## Ga$_2$AlSb$_3$ (gallium aluminum antimonide) (I-4m2), O-for-Sb substitution (O$_\text{Sb}$), Wyckoff 4f, x = 0, y = 0.5, z = 0.58
r2SCAN+rVV10 with HSE06 band edges results
zero-phonon line for electron capture in charge state 0: 0.68 eV
Franck–Condon shift for electron capture at charge 0: 0.32 eV
⟨ħω⟩ (e⁻ capture, initial q = 0): 20 meV
classical electron capture barrier ΔE$_b$ (initial charge 0): 0.10 eV
vertical emission energy for radiative electron capture by the 0 state: 0.36 eV
full width at half maximum of the emission band at 300 K for electron capture at charge 0: 0.31 eV

## C12H16K2N12O16Zn (C2/m)
r2SCAN+rVV10 results
computed band gap: 4.97 eV

## Cu$_4$Te$_5$O$_{12}$Cl$_4$ (P4/n)
r²SCAN results
B$_0$: 50 GPa

## MgZn$_2$O$_3$ (magnesium zinc oxide) (Imm2), O self-interstitial (O$_\text{i}$)
r2SCAN with HSE06 band edges results
remark: further charges may be stable
unpaired electron count at charge 0: 0.00
unpaired electron count at charge -1: 1

## Sc4Ni2ZnGa (R-3m), (10-10) surface, 6.6 Å film
PBEsol results
density of states within about 0.2 eV of the Fermi energy: 0.805 states/eV per atom

## Ag$_4$TiTe$_4$ (silver titanium telluride) (I-42m)
HSE06 results
computed band gap: 1.55 eV

## TiTe (P-6m2)
PBEsol results
volume per atom: 20.4 Å^3/atom
observed: TiTe (P63/mmc): volume = 20.34 Å³/atom (diffraction)

## BaCu$_2$P$_2$ (barium copper phosphide) (I4/mmm)
optB88-vdW results
density of states within about 0.2 eV of the Fermi energy: 0.519 states/eV per atom